First-principles data

[MACE-MPA-0 (machine-learned potential)] Y3HfZn4 (P4/mmm): V/N = 21 Å³/atom
[r2SCAN meta-GGA] La2AcPuO8 (P2/m): V/N = 15 Å³/atom
[PET-MAD-S 1.6 (machine-learned potential)] CaGa2O4 (calcium gallate) (Fd-3m): V/N = 12 Å³/atom [measured: CaGa2O4 (P21/c): volume 13.29 Å³/atom (diffraction)]
[rVV10] Ta2NbVS10 (Pm): V/N = 27 Å³/atom
[r2SCAN meta-GGA] Ca2Rh5AlSi2 (P4/mbm): V/N = 16 Å³/atom
[r2SCAN meta-GGA] Rb4Hf5O12 (P-3m1): V/N = 15 Å³/atom
[r2SCAN meta-GGA] Y6P5Se (C2/m): V/N = 23 Å³/atom
[r²SCAN+rVV10] Li2SrCaBr6 (R3): V/N = 28 Å³/atom
[DFT (PBEsol)] ordered Mo0.5W0.5O3 (P4mm), (001) plane strained biaxially by -2%: V/N = 14 Å³/atom
[DFT (PBEsol)] Y2B (R-3m): V/N = 24 Å³/atom
[DFT (PBEsol)] antiperovskite Li3SeH, (111) plane strained biaxially by -0.5%: V/N = 12 Å³/atom
[r2SCAN meta-GGA] La4Ir2Au5 (P2/m): V/N = 25 Å³/atom
[HISS] Ni2PdPt3Sb6 (R-3): V/N = 19 Å³/atom
[r²SCAN+rVV10] stannite-type Cu2CdGeTe4: V/N = 28 Å³/atom
[DFT (PBEsol)] ordered Zn0.5Cd0.5As2 (P2/m): V/N = 20 Å³/atom
[r2SCAN meta-GGA] Ga2Al5P7 (R3m): V/N = 20 Å³/atom
[r2SCAN meta-GGA] ScPtIn4 (Cmcm): V/N = 22 Å³/atom
[DFT (PBEsol)] Ni4AgPdSn8 (C2/m), (001) plane strained biaxially by -1%: V/N = 19 Å³/atom
[r²SCAN+U] PbCu4(AsO4)3 (P-1): V/N = 12 Å³/atom
[r²SCAN+rVV10] Rb2NaAsBr6 (P21/c): V/N = 32 Å³/atom
[PET-OMat-S (machine-learned potential)] InAlSe3 (Cc): V/N = 29 Å³/atom
[r²SCAN+U] NaV2O4 (Pmmn): V/N = 12 Å³/atom [measured: NaV2O4 (C2/c): volume 11.58 Å³/atom (293 K, diffraction)]
[HSE06+D3(BJ)] PF3 (Ama2), at 2 GPa: V/N = 15 Å³/atom
[r2SCAN meta-GGA] CoPd6Pt (C2/m): V/N = 15 Å³/atom
[r²SCAN+U] CaNiMoO(PO4)2 (Pnma): V/N = 12 Å³/atom
[TM] R-niobium pentoxide, -1% [010] uniaxial strain: V/N = 14 Å³/atom [measured: unstrained Nb2O5 (C2/m): volume 14.64 Å³/atom (diffraction)]
[r2SCAN meta-GGA] TaFe2Pd (P4/mmm): V/N = 14 Å³/atom
[DFT-LDA] Ca2TlGaN2 (P4mm): V/N = 16 Å³/atom
[r²SCAN+rVV10] K2SnSe3 (P21/c): V/N = 34 Å³/atom
[SevenNet-0 (machine-learned potential)] Au5InF8 (I-4m2): V/N = 15 Å³/atom
[r²SCAN+rVV10] Te (tellurium) (Pm-3m): V/N = 32 Å³/atom [measured: Te (P3221): volume 33.77 Å³/atom (diffraction)]
[DFT (PBEsol)] Ni5Cu (P-6m2): V/N = 11 Å³/atom